Task: estimate the HSEsol result for the gallium hydride Ga₅H₉ in I4mm, tetragonal (at 0.5 GPa).
Answer: theoretical minimum direct band gap 3.258 eV and median ħω of optical transitions 6.120 eV

Task: estimate the hybrid DFT (HSE06) result for BiAlO3 in P4mm (at 5 GPa).
Answer: theoretical minimum direct band gap 3.765 eV

Task: estimate the HISS result for CO₂ in R3̄c, rhombohedral (at 1 GPa).
Answer: theoretical minimum direct band gap 9.730 eV

Q: What does HSE12s give for a sheet of CaTlSCl (two layers, parallel, Tl over S)?
A: The theoretical minimum direct band gap is 1.772 eV.

Task: estimate the DFT (PBEsol) result for the (101̄0) facet of barium magnesium fluoride Ba₂MgF₆ in P3̄m1, trigonal (14.9 Å thin film).
Answer: theoretical minimum direct band gap 5.294 eV

Task: estimate the r²SCAN50 result for SnSi3 in R3m.
Answer: theoretical minimum direct band gap 3.161 eV

Q: What does hybrid DFT (HSE06) give for Pb₄SeSTe₂ in I4̄, tetragonal?
A: The theoretical minimum direct band gap is 1.056 eV.

Q: What does vdW-DF-cx give for MgHCl in P6₃/mmc, hexagonal ((112̄0)-plane biaxial strain: +2.25%, cell clamped out of plane)?
A: The theoretical minimum direct band gap is 3.074 eV.

As measured, unstrained Si (Cmcm) has a smallest direct gap of 1.51 eV (single crystal, optical absorption).
Q: What does DD-r²SCANH give for open-framework Si (Si24) in Cmcm, orthorhombic (uniaxial [010] strain of +1.6%)?
A: The theoretical minimum direct band gap is 1.221 eV.

Task: estimate the hybrid DFT (HSE06) result for GaAl₄P₂As₃ in R3m, rhombohedral (+1.8% shear, axes [112̄0] and [0001]).
Answer: theoretical minimum direct band gap 2.505 eV, energy relative to the unstrained structure 0.955 meV/atom and τ 0.766 GPa

Q: What does hybrid DFT (HSE06) give for the sodium calcium bismuth oxide NaCa₂BiO in P4/mmm, tetragonal?
A: The theoretical minimum direct band gap is 1.325 eV.

Task: estimate the HSE12s result for Zn4Sn3GeN8 in P1.
Answer: theoretical minimum direct band gap 2.058 eV